DFT results

DFT (PBEsol) run on BeAg2SiTe4 [I-4] finished: harmonic average of the effective mass of holes over crystal directions = 0.205 m_0, Hill shear modulus = 20.96 GPa, polycrystalline Young's modulus (Hill) = 55.64 GPa, elastic stiffness c11 = 74.62 GPa, elastic stiffness c12 = 44.70 GPa
DFT (r2SCAN) run on fluorite-type calcium fluoride, vacancy-mediated Cu diffusion on the Ca sublattice, 2- charge state, unpaired electrons: 1 finished: 3D migration barrier = 1.78 eV, peak energy of the highest guest-atom jump = 1.41 eV
r²SCAN+rVV10 run on CsI3 [Pnma] finished: V/N = 46 Å³ per atom; vs experiment: volume = 47.45 Å³/atom (diffraction)
DFT (r2SCAN) run on cubic potassium monoxide (K₂O) [Fd3̄m, No. 227] finished: ρ_calc = 1.68 g/cm^3, decomposition energy (negative if stable) = 113 meV per atom, cohesive energy = 2.57 eV atom⁻¹; vs experiment: K2O (CaF2 type, Fm-3m): density = 2.32 g/cm³; K2O (Fm-3m): cohesive energy = 2.72 eV per atom (heats of formation)
DFT (r2SCAN) run on cubic AuNi₄Nb [F4̄3m, No. 216] finished: absorption cross section per particle volume (C_abs/V) for a small sphere immersed in water, 400 to 700 nm = 12 μm²/μm³, absorption cross section per particle volume (C_abs/V) for a small sphere immersed in water, 700 to 1350 nm = 3.1 μm²/μm³
r²SCAN+D3(BJ) run on rhombohedral ZnMg₃Ge₂O₈ [R3̄m, No. 166] (remark: doubtful: it includes the strain energy of another functional's geometry) finished: formation energy per atom = -2.4 eV atom⁻¹
hybrid DFT (HSE06) run on rhombohedral Bi₂PTeI [R3m, No. 160] finished: calculated band gap = 1.1 eV
r²SCAN+rVV10 run on monoclinic C₁₄H₁₅NO [Pc, No. 7] finished: zz component of the O electric-field-gradient tensor in its principal axis system = 14.3 ×10²¹ V/m², EFG asymmetry (O) = 0.71, magnitude of e²qQ/h at the O site = 8.86 MHz, highest O NQR frequency = 2.46 MHz, zz component of the N electric-field-gradient tensor in its principal axis system = -7.68 ×10²¹ V/m², EFG asymmetry (N) = 0.29
r²SCAN+rVV10 run on Pd2IrTe6 [P-31m] finished: average Bader volume of Pd = 18.4 Å3, average Bader volume of Ir = 20.1 Å3, average Bader volume of Te = 27.2 Å3
r²SCAN+rVV10 run on half-Heusler TaRuSb(110) with a cubic Nb₃Sn(110) overlayer finished: smallest cross-interface atomic separation = 2.55 angstrom, interface dipole = -0.40 eV
DFT (r2SCAN) run on BaZn2MoN4 [P3121] finished: ρ_calc = 6.07 g/cm^3, cohesive energy = 4.31 eV atom⁻¹
DFT (r2SCAN) run on orthorhombic Al₄Ni₃Tc₇V₇B₁₄ [Amm2, No. 38], (001) face, no spin finished: surface formation energy = 2.4 J/m^2